Calculated properties

TaMo2B2 (P4/mbm) was studied in DFT (r2SCAN), where its D(E) averaged from about 0.2 eV below to about 0.2 eV above E<sub>F</sub> equals 0.448 states/eV per atom.
Within r2SCAN+rVV10, β-Mo<sub>2</sub>N(101) on monoclinic Ta<sub>2</sub>O<sub>5</sub>(110) (remark: this method failed a lab check: work of separation) is found to have a work of separation (WoS) of 2.19 J/m².
Within DFT (r2SCAN), Pb2Sn2SeS3 (Cmmm) is found to have a calculated band-gap energy of 0.00 eV.
Within DFT (r2SCAN), Ga<sub>2</sub>Mn<sub>4</sub>CN (P-3m1) is found to have an electric field gradient V<sub>zz</sub> at N of 1.90 ×10²¹ V/m², an electric field gradient asymmetry η at the nitrogen nucleus of 0.00, a N NQCC (absolute value) of 0.940 MHz and a highest-frequency N NQR line of 0.705 MHz.
Mg2RuH4 (Cmcm) was studied in hybrid DFT (HSE06), where its calculated band-gap energy equals 1.63 eV.
Within r2SCAN+U, ilmenite-type MnMgO<sub>3</sub> is found to have a net magnetic moment μ of 0.60 μB/atom.
PtSmP (P-6m2) was studied in DFT (r2SCAN), where its temperature coefficient of resistance (TCR) at 300 K equals 0.36 % per K, its ρ(77 K) equals 6.1 μΩ-cm, its ρ<sub>wire</sub> (8 nm, 300 K, best of three axes) equals 42 μΩ-cm, its current-weighted average electron MFP ⟨ℓ⟩ at 300 K equals 6.0 nm, its transport relaxation time τ<sub>tr</sub> (Drude model, 300 K) equals 9.1 fs and its κ<sub>e</sub> (Wiedemann–Franz, 300 K) equals 20 W m⁻¹ K⁻¹.
Within PET-OMAD-S+D3(BJ) (machine-learned potential), GaBAs<sub>2</sub> (P-4m2) (at p = 9 GPa) is found to have a mean atomic volume of 16.0 A^3/atom.
HfTiPdAu (P4mm) was studied in DFT (r2SCAN), where its bare conduction-electron plasma energy E<sub>p</sub> equals 3.87 eV, its lowest of the three principal unscreened plasma energies equals 3.19 eV, its energy of the lowest-lying plasmon equals 12.33 eV, its −Re(ε)/Im(ε) at a wavelength of 633 nm equals 0.04, its solar absorptance of an opaque sample equals 44 % and its T<sub>lum</sub> (film thickness 10 nm) equals 26 %.
Within DFT (r2SCAN), inverse perovskite Er3InN is found to have a real part of the dielectric constant at a wavelength of 633 nm of 8.1 and a dielectric loss factor ε″ at 633 nm wavelength of 27.
LaC<sub>2</sub> on 3C-SiC(110) was studied in r2SCAN with HSE06 band edges (remark: this method failed its lab check), where its E<sub>c</sub> − E<sub>F</sub> at the interface equals 0.69 eV and its E<sub>F</sub> − E<sub>v</sub> at the interface equals 1.53 eV.
Within r2SCAN+rVV10, P63/mmc Ti3SiC2(0001) on I4/mmm Pr2O2Te(103) is found to have a minimum distance across the interface d<sub>min</sub> of 2.04 Å and a dipole potential step across the interface of 2.41 eV.
SnInAuS<sub>3</sub> (Cmcm) was studied in HSE06 with spin–orbit coupling, where its S (undoped, τ ∝ 1/DOS, 600 K) equals 466 μV/K and its S (undoped, τ ∝ 1/DOS, 900 K) equals 332 μV/K.
PtRu (R-3m) was studied in DFT (r2SCAN), where its volume-specific absorption cross-section σ<sub>abs</sub>/V of a small sphere in H₂O (400–700 nm) equals 6.9 μm²/μm³ and its volume-specific absorption cross-section σ<sub>abs</sub>/V of a small sphere in H₂O (700–1350 nm) equals 1.6 μm²/μm³.
Within DFT (PBEsol), MnPrSi (P4/nmm) is found to have a ΔH<sub>f</sub> of -0.50 eV/atom.
HgIr<sub>2</sub>O<sub>6</sub> (P-31m) was studied in DFT (PBEsol), where its D(E) averaged from about 0.4 eV below to about 0.4 eV above E<sub>F</sub> equals 0.709 states/eV per atom, its maximum local spin moment equals 0.001 Bohr magnetons and its spin polarization P close to the Fermi level equals 0.02 %.
Within r2SCAN+U, Ra2UAmO6 (C2/m) is found to have an absolute value of the spin moment μ<sub>S</sub> at the U site (SOC included) of 0.88 Bohr magnetons and an absolute value of the spin moment μ<sub>S</sub> at the Am site (SOC included) of 5.12 Bohr magnetons.
Within DFT (r2SCAN), Cu<sub>2</sub>Mg<sub>4</sub>Y (Cmmm) is found to have an Y 4d electron count per atom (filled states) of 2.3, an Y 4d-band center vs. E<sub>F</sub> (occupied states) of -1.78 eV, a Cu 3d electron count per atom (filled states) of 9.8 and a Cu 3d-band center vs. E<sub>F</sub> (occupied states) of -3.13 eV.
In the lab, WNiBa2O6 (Fm-3m) shows a volume of 13.12 Å³/atom (diffraction). WNiBa<sub>2</sub>O<sub>6</sub> (Fm-3m) was studied in revPBE, where its mean atomic volume equals 13.8 A^3/atom.
SmTlTe2 (R-3m) was studied in DFT (PBEsol), where its net magnetic moment μ equals 1.30 μB/atom.
Within DFT (r2SCAN), Zn<sub>2</sub>Rh<sub>4</sub>ZrHf (P4/mmm) is found to have an average interband ε₂ between 800 and 2500 nm of 45.
Within r2SCAN+U, Fe<sub>2</sub>S<sub>3</sub>O<sub>12</sub> (R-3) is found to have a net magnetic moment μ of 0.00 μB/atom.
Zr<sub>3</sub>Dy<sub>4</sub>O<sub>12</sub> (P-1) was studied in DFT (r2SCAN), where its electron effective mass for density of states calculations equals 2.1 m_e, its conduction-band effective DOS at 300 K equals 7.7e+19 per cm³, its splitting between the lowest and second-lowest conduction bands equals 0.37 eV, its hole mass equals 3.7 m_e, its valence band DOS mass equals 6.6 m_e and its effective valence band density of states (300 K) equals 4.2e+20 per cm³.
Within DFT (r2SCAN), TiBiCuS<sub>4</sub> (Imma) (lattice parameters set to CuBiHfS<sub>4</sub> values) is found to have a lowest optical phonon frequency at Γ (imaginary shown as negative) of -80.09 cm^-1.
SbAl3As4 (P3m1) was studied in SOGGA, where its lowest optical phonon frequency at Γ (imaginary shown as negative) equals -27.51 cm^-1.
Within r2SCAN+rVV10, 4H-SnS<sub>2</sub> (P6<sub>3</sub>mc) (300 K) is found to have a median mean free path Λ of thermal energy carriers of 62 nm, a thermal-conductivity-weighted median phonon group velocity of 3.0 km/s and a κ-weighted median phonon relaxation time of 16 ps.
Within DFT (PBEsol), CaMgPt2Al (I-4m2) is found to have a lowest optical phonon frequency at Γ (imaginary shown as negative) of 94.29 cm^-1.
V<sub>2</sub>CaO<sub>6</sub> (C2/m) ((001)-plane biaxial strain: -4.5%) was studied in DFT (r2SCAN), where its lowest optical phonon frequency at Γ (imaginary shown as negative) equals 113.7 cm^-1, its ε<sub>∞</sub> (isotropic average) equals 3.883 and its mean long-wavelength refractive index equals 1.971.
AlAgSeS (Cc) was studied in rev-vdW-DF2, where its ΔH<sub>f</sub> equals -0.75 eV/atom.
Within DFT (r2SCAN), the (11-21) surface of PbAgLu (P-62m) (AgPb-terminated, with Lu beneath and, on the other side, terminated by 2 Pb, with 2 Lu beneath) is found to have a mean surface energy γ of 0.95 J/m² and an average isotropic surface stress (positive = tensile) of 0.9 N/m.
Within r2SCAN+U, Pu<sub>2</sub>Fr<sub>2</sub>O<sub>7</sub> (C2/m) is found to have an energy above the hull (EAH) of 0.0 meV/atom and a calculated density of 7.93 g cm⁻³.
Within AM05, Nb<sub>2</sub>TiGe (Cmcm) is found to have a calculated band-gap energy of 0.00 eV.